Simulation summary

1. InAl2NSb2 [Cm]: PET-OMat-S (machine-learned potential) minimum optical phonon frequency ω_min at the Γ point (imaginary modes negative) 32.04 cm-1
2. hexagonal intermetallic Nb4Ag3 [P6/mmm, no. 191]: HSE06 minimum optical phonon frequency ω_min at the Γ point (imaginary modes negative) 81.18 cm-1
3. triclinic GaPSSe3 [P1, no. 1], +1.5% (001) biaxial strain, out-of-plane dimension fixed: r²SCAN minimum optical phonon frequency ω_min at the Γ point (imaginary modes negative) 58.35 cm-1, mean high-frequency relative permittivity 5.886, zero-frequency electronic refractive index (directional average) 2.426
4. tetragonal barium zirconium nitride (BaZrN2) [I-42d, no. 122]: PBEsol minimum optical phonon frequency ω_min at the Γ point (imaginary modes negative) 101.7 cm-1
5. tetragonal silver gallium telluride (AgGa5Te8) [P-42m, no. 111]: PET-OMat-S (machine-learned potential) minimum optical phonon frequency ω_min at the Γ point (imaginary modes negative) 32.77 cm-1, directionally averaged lattice thermal conductivity κL at 300 K 1.905 W/mK, phonon thermal conductivity κph in the plane normal to c at 300 K 2.328 W/mK, c-axis lattice thermal conductivity at 300 K 1.060 W/mK, directionally averaged lattice thermal conductivity at 300 K without isotope scattering 1.924 W/mK; vs measured: AgGa5Te8 (I41/a): thermal conductivity 0.54 W/(m K) (polycrystal, 295 K, laser flash)
6. L21 TaFe2Al, at 4 GPa: PBEsol minimum optical phonon frequency ω_min at the Γ point (imaginary modes negative) 222.2 cm-1, directionally averaged lattice thermal conductivity κL at 300 K 33.65 W/mK, directionally averaged lattice thermal conductivity at 300 K without isotope scattering 33.98 W/mK
7. tetragonal Rb2SeO2F4 [I4/mmm, no. 139]: r2SCAN+D3(BJ) minimum optical phonon frequency ω_min at the Γ point (imaginary modes negative) 74.22 cm-1, mean high-frequency relative permittivity 2.186, zero-frequency electronic refractive index (directional average) 1.479, signed birefringence (nε − nω) 0.023
8. tetragonal ZrNbGe2Sb2 [P4mm, no. 99]: PET-OMat-S (machine-learned potential) minimum optical phonon frequency ω_min at the Γ point (imaginary modes negative) 98.31 cm-1
9. rhombohedral thallium bismuth selenide (TlBiSe2) [R3m, no. 160]: r²SCAN minimum optical phonon frequency ω_min at the Γ point (imaginary modes negative) 39.07 cm-1
10. Cd2SnO4 [Pbam], +2.4% shear strain between [001] and [010]: PBEsol minimum optical phonon frequency ω_min at the Γ point (imaginary modes negative) 73.60 cm-1
11. tetragonal intermetallic Ti2PdZn [I4/mmm, no. 139]: HSE06 minimum optical phonon frequency ω_min at the Γ point (imaginary modes negative) 134.5 cm-1
12. orthorhombic intermetallic Sr2Ga2Al [Immm, no. 71]: PBEsol minimum optical phonon frequency ω_min at the Γ point (imaginary modes negative) 74.95 cm-1, λ 0.622, conduction-electron mean free path at 300 K 3.288 nm
13. rhombohedral ordered In0.2Ga0.8P0.6As0.4 [R3m, no. 160], uniaxially strained by +1.5% along [11-20], zero transverse strain: PBEsol minimum optical phonon frequency ω_min at the Γ point (imaginary modes negative) 42.62 cm-1
14. tetragonal ordered Ta0.5Nb0.5Co3Al2 [I4/mmm, no. 139], (001)-plane biaxial strain: -1.5%: r²SCAN minimum optical phonon frequency ω_min at the Γ point (imaginary modes negative) 106.7 cm-1
15. tetragonal lead hafnium niobium oxide (Pb2HfNbO6) [I4mm, no. 107]: SevenNet-0 (machine-learned potential) minimum optical phonon frequency ω_min at the Γ point (imaginary modes negative) -34.92 cm-1
16. orthorhombic RbAgH2I4 [I222, no. 23]: PBEsol minimum optical phonon frequency ω_min at the Γ point (imaginary modes negative) 17.96 cm-1, mean high-frequency relative permittivity 4.232, zero-frequency electronic refractive index (directional average) 2.057
17. hexagonal Te2Se [P63mc, no. 186]: LDA minimum optical phonon frequency ω_min at the Γ point (imaginary modes negative) 26.98 cm-1
18. D022 Pd3In, uniaxially strained by +0.75% along [110]: HSE06 minimum optical phonon frequency ω_min at the Γ point (imaginary modes negative) 132.8 cm-1
19. tetragonal intermetallic Ti2Rh [I4/mmm, no. 139], uniaxially strained by -3% along [001], zero transverse strain: HSE06 minimum optical phonon frequency ω_min at the Γ point (imaginary modes negative) 189.5 cm-1
20. orthorhombic titanium molybdenum silicide (Ti2MoSi) [Ama2, no. 40]: PBEsol minimum optical phonon frequency ω_min at the Γ point (imaginary modes negative) 129.1 cm-1
21. triclinic zirconium gold chloride (ZrAuCl6) [P-1, no. 2], (010)-plane biaxial strain: -2%: rVV10 minimum optical phonon frequency ω_min at the Γ point (imaginary modes negative) 56.64 cm-1
22. tetragonal KAlF2Cl2 [P4/mmm, no. 123]: PET-OMat-S (machine-learned potential) minimum optical phonon frequency ω_min at the Γ point (imaginary modes negative) 101.4 cm-1
23. rhombohedral lithium indium oxide (LiInO2) [R3m, no. 160]: PET-OMAD-S+D3(BJ) (machine-learned potential) minimum optical phonon frequency ω_min at the Γ point (imaginary modes negative) -40.36 cm-1
24. orthorhombic GeS [Pmn21, no. 31]: LDA (remark: doubtful) minimum optical phonon frequency ω_min at the Γ point (imaginary modes negative) -34.78 cm-1
25. rhombohedral strontium vanadium oxide (SrVO2) [R-3m, no. 166]: HSE06 (remark: not the ground state) minimum optical phonon frequency ω_min at the Γ point (imaginary modes negative) 157.7 cm-1
26. tetragonal MgF2: r²SCAN minimum optical phonon frequency ω_min at the Γ point (imaginary modes negative) 84.50 cm-1
27. cubic intermetallic TaW2Pt [Fm-3m, no. 225]: EAM (force field) minimum optical phonon frequency ω_min at the Γ point (imaginary modes negative) 119.9 cm-1
28. cubic palladium silicide (PdSi2) [Fm-3m, no. 225], lattice parameters set to NiSi2 values: PET-OMat-S (machine-learned potential) minimum optical phonon frequency ω_min at the Γ point (imaginary modes negative) 355.1 cm-1
29. L12 PtAu3 [Pm-3m]: HSE06 minimum optical phonon frequency ω_min at the Γ point (imaginary modes negative) 92.28 cm-1
30. AlBN2 [P3m1], at 10 GPa: PBEsol minimum optical phonon frequency ω_min at the Γ point (imaginary modes negative) 299.9 cm-1, directionally averaged lattice thermal conductivity κL at 300 K 62.99 W/mK, phonon thermal conductivity κph in the plane normal to c at 300 K 59.69 W/mK, c-axis lattice thermal conductivity at 300 K 69.58 W/mK, directionally averaged lattice thermal conductivity at 300 K without isotope scattering 63.95 W/mK
31. InCu3O2 [P2]: PBEsol minimum optical phonon frequency ω_min at the Γ point (imaginary modes negative) 15.67 cm-1
32. monoclinic WOBr3 [C2/m, no. 12], uniaxially strained by +2% along [100], zero transverse strain: rVV10 minimum optical phonon frequency ω_min at the Γ point (imaginary modes negative) 30.12 cm-1